[DFT (r2SCAN)] ZnAg₂SiSe₂S₂ (space group #5): hole mass (harmonic mean over directions) = 0.848 m_e, highest zone-centre vibration of the computed cell = 485.6 cm⁻¹, energy of mixing from Ag2ZnSiSe4 and Ag2ZnSiS4 in the I-4 structure = 4.515 meV/atom
[r2SCAN+rVV10] CdGe₂Br₆ (space group #12): hole mass (harmonic mean over directions) = 1.463 m_e, median energy of the optical transitions = 5.610 eV
[N12] Cu2Al2SeTe3 (space group Cm): hole mass (harmonic mean over directions) = 0.508 m_e
[DFT (r2SCAN)] Na2ZnGeS3Te (space group Cm): hole mass (harmonic mean over directions) = 0.875 m_e
[DFT (r2SCAN)] ZnNi₃O₇ (space group #148), +2% equibiaxial strain in (0001), other strain components zero (remark: doubtful): hole mass (harmonic mean over directions) = 5.342 m_e
[DFT (r2SCAN)] ordered HgAs₀.₇₅P₁.₂₅ (space group #1): hole mass (harmonic mean over directions) = 0.490 m_e
[TASK] Be₃MgSe₄ (space group #215), +1.5% isotropic strain within the (001) plane: hole mass (harmonic mean over directions) = 0.558 m_e
[DFT-LDA] CaSi₄O₄ (space group #141): hole mass (harmonic mean over directions) = 0.887 m_e
[DFT (PBEsol)] Zn₂HgBeS₃Se (space group #8): hole mass (harmonic mean over directions) = 0.359 m_e, shear modulus (Hill average) = 27.46 GPa, Young's modulus (Hill average) = 72.84 GPa, Poisson's ratio (Hill average) = 0.326, longitudinal speed of sound in a polycrystal = 4.465 km/s
[r2SCAN+D3(BJ)] C₄H₂₀Cl₆Ir₂O₆ (space group #2), [100] axis strained uniaxially by -3% (remark: doubtful): hole mass (harmonic mean over directions) = 6.968 m_e
[DFT (r2SCAN)] ZrAg₂SeTe₂ (space group #36) (remark: doubtful): hole mass (harmonic mean over directions) = 0.614 m_e
[DFT (r2SCAN)] lithium orthovanadate (space group #13): hole mass (harmonic mean over directions) = 1.420 m_e
[TPSS] Ta₂Tl₃RbS₂Br₁₀ (space group #25) (remark: doubtful): hole mass (harmonic mean over directions) = 1.426 m_e
[DFT (r2SCAN)] Zn₄PbSSe₄ (space group #119): hole mass (harmonic mean over directions) = 0.806 m_e
[DFT (PBEsol)] LuKO₂ (space group #194): hole mass (harmonic mean over directions) = 1.210 m_e
[AM05] Li₂RbAs (space group #225): hole mass (harmonic mean over directions) = 0.243 m_e
[DFT (r2SCAN)] ordered Mg₀.₆Hg₀.₂Zn₀.₂S (space group #160): hole mass (harmonic mean over directions) = 0.540 m_e
[DFT (PBEsol)] Sr4SeTeS2 (space group Cmmm): hole mass (harmonic mean over directions) = 0.402 m_e, shear modulus (Hill average) = 28.91 GPa, Young's modulus (Hill average) = 71.52 GPa, highest zone-centre vibration of the computed cell = 196.9 cm⁻¹, energy of mixing from Sr4SeTe3 and Sr4SeS3 in the Cmmm structure = 47.20 meV/atom, Poisson's ratio (Hill average) = 0.237
[DFT (r2SCAN)] Mg₃BeSeTe₃ (space group #8): hole mass (harmonic mean over directions) = 0.585 m_e
[DFT (r2SCAN)] Ga₅N₂PAs₂ (space group #8): hole mass (harmonic mean over directions) = 0.129 m_e
[N12] MgZn5Te6 (space group P3m1): hole mass (harmonic mean over directions) = 0.256 m_e
[DFT (r2SCAN)] LiNbRhGa (space group F-43m): hole mass (harmonic mean over directions) = 0.270 m_e
[GLLB-SC] ordered CdGe₀.₅Si₀.₅As₂ (space group #82): hole mass (harmonic mean over directions) = 0.084 m_e
[rev-vdW-DF2] ordered Mg₁.₅Zn₀.₅SnO₃ (space group #99), external pressure of 4.5 GPa: hole mass (harmonic mean over directions) = 1.528 m_e
[hybrid DFT (HSE06)] AlZnNO (space group #26) (remark: doubtful): hole mass (harmonic mean over directions) = 0.944 m_e
[DFT (r2SCAN)] CdCu₂SiSSe₃ (space group #8): hole mass (harmonic mean over directions) = 0.389 m_e, highest zone-centre vibration of the computed cell = 460.8 cm⁻¹
[DFT-LDA] monoclinic Cu₂SiS₃: hole mass (harmonic mean over directions) = 0.549 m_e
[vdW-DF2] PdKRbBrCl₃ (space group #6) (remark: doubtful): hole mass (harmonic mean over directions) = 3.644 m_e
[SCAN+rVV10] titanium trisulfide (space group #11), [010], [001] shear strain component = +1.5% (remark: doubtful): hole mass (harmonic mean over directions) = 0.681 m_e; vs lab value: unstrained TiS3 (P21/m): hole mass = 0.37 m_e (along a, nano-ARPES)
[DFT (r2SCAN)] ZnCa₂O₃ (space group #71) (remark: doubtful: two programs disagree under PBEsol): hole mass (harmonic mean over directions) = 1.177 m_e
[hybrid DFT (HSE06)] SrCaU2O8 (space group P2/m) (remark: doubtful): hole mass (harmonic mean over directions) = 2.990 m_e
[DFT (PBEsol)] ZrSrO₂Se (space group #99): hole mass (harmonic mean over directions) = 0.930 m_e, shear modulus (Hill average) = 37.11 GPa, Young's modulus (Hill average) = 98.15 GPa, elastic constant C11 = 188.9 GPa, elastic constant C12 = 62.16 GPa